First-principles data

Y2ZnAlC (space group P4/mmm); DFT-PBEsol; cell volume per atom 18.8 A^3/atom
MoS3SeW (space group P3m1), pressure: 1 GPa; vdW-DF3-opt1; cell volume per atom 17.9 A^3/atom
GaP0.033N0.967 (space group P63mc), randomly substituted solid solution; DFT-r2SCAN; cell volume per atom 11.6 A^3/atom
Ag2I4Te (space group I4/m), (100)-plane biaxial strain: +0.8%; r2SCAN+D3(BJ)-ATM; cell volume per atom 36.1 A^3/atom
AcNb4O6 (space group P4/mmm); DFT-r2SCAN; cell volume per atom 12.9 A^3/atom
CsLaSeTe (space group R3m); AM05; cell volume per atom 39.0 A^3/atom
Li2OSbSc (space group P4/mmm); DFT-r2SCAN; cell volume per atom 14.9 A^3/atom
MoNiSb2 (space group P63/mmc); MACE-MPA-0 (machine-learned potential); cell volume per atom 18.7 A^3/atom
As2O9Te2 (space group R-3c); DFT-r2SCAN; cell volume per atom 12.5 A^3/atom
CrRbSe4Sn (space group P1), P1-type order, 56% pairs of dissimilar atoms; DFT-r2SCAN; cell volume per atom 29.6 A^3/atom
Ge2N2O (space group Imm2), (100)-plane biaxial strain: -1%; r2SCAN+rVV10; cell volume per atom 13.3 A^3/atom [lab value: unstrained Ge2N2O (Cmc21): volume = 13.68 Å³/atom (diffraction)]
Ag3La3Sb4 (space group I-43d); r2SCAN+rVV10; cell volume per atom 26.3 A^3/atom
Hf4IrMn3 (space group Pmmm); DFT-r2SCAN; cell volume per atom 17.5 A^3/atom
Al3AsPSb (space group P3m1); DFT-r2SCAN; cell volume per atom 24.1 A^3/atom
type-a CuF3K; rev-vdW-DF2; cell volume per atom 13.4 A^3/atom [lab value: volume = 13.48 Å³/atom (diffraction)]
AlPd2Sc3 (space group P4/mmm); DFT-r2SCAN; cell volume per atom 18.4 A^3/atom
Al2Fe6Y3 (space group Im-3m); DFT-r2SCAN; cell volume per atom 17.0 A^3/atom
Ag3AlSn2Sr6 (space group C2); DFT-r2SCAN; cell volume per atom 33.2 A^3/atom
AuPd5 (space group P4/mmm); DFT (LDA); cell volume per atom 14.6 A^3/atom
CoO4P (space group Pna21); r2SCAN+U; cell volume per atom 14.7 A^3/atom
Rb2Ag2NpS4 (space group C2/m); r2SCAN+rVV10; cell volume per atom 25.1 A^3/atom
CaN2Sn (space group I-42d); DFT-HSE06; cell volume per atom 15.9 A^3/atom
Al3Cu2Y (space group P6/mmm); DFT-r2SCAN; cell volume per atom 16.4 A^3/atom
Ca2Ge3Ni4Sn (space group P-4m2); DFT-r2SCAN; cell volume per atom 16.9 A^3/atom
Ag2MoRu4W (space group Amm2); PET-OMAD-S (machine-learned potential); cell volume per atom 14.5 A^3/atom
CuPdTi4 (space group I422); DFT-PBEsol; cell volume per atom 15.6 A^3/atom
Dion–Jacobson NdO7RbTa2 (space group P4/mmm); DFT-r2SCAN; cell volume per atom 15.2 A^3/atom
PrRbSe2 (space group R-3m), pressure: 1.5 GPa; DFT-PBEsol; cell volume per atom 30.4 A^3/atom [lab value: PrRbSe2 (R-3m) at ambient pressure: volume = 32.34 Å³/atom (153 K, diffraction)]
Ge2ScZr3 (space group P-4m2); DFT-r2SCAN; cell volume per atom 20.1 A^3/atom
AgAuZr6 (space group I4/mmm); DFT-r2SCAN; cell volume per atom 21.6 A^3/atom
FO3Pb2Sc (space group P4/nmm); WC; cell volume per atom 15.3 A^3/atom
CdZnGe2As4 (space group I-4); DFT-r2SCAN; cell volume per atom 23.9 A^3/atom